Computed values

With r2SCAN+rVV10, we obtain for melt-quenched amorphous Si30.8Ca3.8O65.4 (remark: a learned potential made the glass) a mean Born charge (Ca) of 2.31 e, a mean Born charge (O) of -1.65 e and a mean Born charge (Si) of 3.22 e. Calculations on BaAg2SnSe2S2 (C2) with r2SCAN+rVV10 yield an electron density of states mass of 0.30 m_e, an effective density of conduction states at 300 K of 4e+18 per cm³, a distance to the next conduction band of 1.48 eV, a hole mass of 0.44 m_e, a hole density of states mass of 0.45 m_e and an effective density of valence states at 300 K of 7.7e+18 per cm³. With r2SCAN+rVV10+SOC, we obtain for tantalum incorporated on the niobium sublattice (TaNb) in NbReS4 (P-1) (substituted fraction x = 1/6) (remark: doubtful: it includes the strain energy of another functional's geometry) a substitution energy of -0.1 eV. Calculations on LiBi3O8 (Cmmm) with r2SCAN+rVV10 yield a density of 8.16 g/cm³, an energy above competing phases of 92 meV/atom, a cohesive energy of 3.76 eV/atom and a states at Fermi level of 0.01 per eV per atom. With r2SCAN meta-GGA, we obtain for LaRu2RhB2 (Cmmm) a colour CIELAB (L*) of 73, a colour CIELAB (a*) of 5, a colour CIELAB (b*) of -1 and a colour CIELAB (C*) of 5. Calculations on Zr on Sr's site in Sr4Zr3TiO12 (P-1) (site 2i at 0.5 0.98 0.74) with r2SCAN with HSE06 band edges (remark: further charges may be stable) yield a zero phonon line (hole capture at charge +1) of 3.80 eV, a relaxation energy (hole capture at charge +1) of 0.98 eV, a mean phonon energy (hole capture at charge +1) of 76 meV, a lower bound on the Huang Rhys factor (hole capture at charge +1) of 12.9, a classical barrier to nonradiative capture (hole capture at charge +1) of 2.02 eV and an emission peak if radiative (hole capture at charge +1) of 2.82 eV. With r2SCAN+rVV10, we obtain for an Al(001)/TiO2(101) (anatase structure) stack (remark: this method failed its lab check) a work of separation of 0.97 J/m², a work of adhesion (at most twice the metal's surface energy) of 0.97 J/m² and a contact angle of 101 degrees. Calculations on a neutral oxygen vacancy (VO) (site 1 of 2) in Ca3TaO6 (R-3) (40-site supercell) with HSE06 hybrid DFT yield a density of states within about 0.4 eV of the Fermi level of 0.559 states/eV per atom. With r2SCAN with spin–orbit coupling, we obtain for hole-type charge carriers in Li4WO5 (P-1) a highest power factor over relaxation time (300 K) of 19 ×10¹⁰ W/(m K² s), a highest power factor over relaxation time (600 K) of 21 ×10¹⁰ W/(m K² s) and a highest power factor over relaxation time (900 K) of 21 ×10¹⁰ W/(m K² s). Calculations on IrSn2 (Fm-3m) with GGA-PBEsol yield a volume of 21 Å³/atom. Experiment gives IrSn2 (Fm-3m) a volume of 21.22 Å³/atom (diffraction). Calculations on KBaPO4 (101) (Pnma) (terminated by 2 O over K, from the bulk band edges) with HSE06 hybrid DFT yield a surface electron affinity of -0.2 eV. Calculations on Na2LiNi3O6 (P-1) with r2SCAN+U yield a volume of 9 Å³/atom.